orthorhombic Cu2GeSe3: theory against experiment

Lattice thermal conductivity at 300 K
- calculated, PET-MAD-S 1.6 (machine-learned potential): 5.076 W/(m K)
- calculated, DFT (r2SCAN): 5.547 W/(m K)
- calculated, DFT (PBEsol): 6.518 W/(m K)
- measured: 2.4 W/(m K) (thermal conductivity, polycrystal, 298 K)
- measured: 1.9 W/(m K) (thermal conductivity, polycrystal, 295 K, PPMS thermal transport)

Heat capacity at 300 K
- calculated, PET-OMAD-S (machine-learned potential): 143.3 J/(K mol Cu2GeSe3)
- calculated, DFT (PBEsol): 143.9 J/(K mol Cu2GeSe3)
- calculated, r2SCAN, quasi-harmonic to first order, at constant pressure, with the electrons' part, if any: 144.6 J/(K mol Cu2GeSe3)
- measured: 148 J/(mol K) (heat capacity, 300 K)

Formation energy
- calculated, DFT (r2SCAN): -0.294 eV/atom
- calculated, r2SCAN+rVV10: -0.282 eV/atom
- calculated, rev-vdW-DF2: -0.207 eV/atom
- calculated, SevenNet-l3i5 (machine-learned potential): -0.25 eV/atom
- calculated, DFT-LDA: -0.229 eV/atom
- calculated, DFT (PBEsol): -0.231 eV/atom
- calculated, PET-MAD-S 1.6 (machine-learned potential): -0.292 eV/atom
- calculated, DFT (PBE): -0.251 eV/atom
- calculated, PET-OMat-S (machine-learned potential): -0.245 eV/atom
- calculated, vdW-DF2: -0.274 eV/atom
- calculated, PET-OMAD-S (machine-learned potential): -0.231 eV/atom
- calculated, MACE-MPA-0 (machine-learned potential): -0.253 eV/atom
- calculated, AM05: -0.134 eV/atom
- calculated, hybrid DFT (HSE06): -0.351 eV/atom
- measured: -173.9 kJ/mol, or -0.3004 eV/atom (formation enthalpy, 298 K, EMF)
- measured: -174.5 kJ/mol, or -0.3014 eV/atom (formation enthalpy, 298 K, EMF)

Density
- calculated, DFT (r2SCAN): 5.6 g/cm³
- calculated, hybrid DFT (HSE06): 5.52 g/cm³
- calculated, DFT (PBEsol): 5.696 g/cm³
- calculated, r2SCAN+rVV10: 5.68 g/cm³
- calculated, DFT (PBE): 5.379 g/cm³
- measured: 5.57 g/cm³

Thermal expansion at 300 K
- calculated, r2SCAN, quasi-harmonic to first order: 11.2 10⁻⁶/K
- calculated, PET-OMAD-S (machine-learned potential): 8.289 10⁻⁶/K
- calculated, DFT (r2SCAN): 12 10⁻⁶/K
- calculated, DFT (PBEsol): 8.48 10⁻⁶/K
- measured: 8.4 10⁻⁶/K (300 K)

Entropy at 300 K
- calculated, PET-OMAD-S (machine-learned potential): 228.2 J/(K mol Cu2GeSe3)
- calculated, DFT (PBEsol): 225.3 J/(K mol Cu2GeSe3)
- measured: 233.3 J/(mol K) (standard entropy, 298 K, EMF)
- measured: 223.4 J/(mol K) (standard entropy, 298 K, EMF)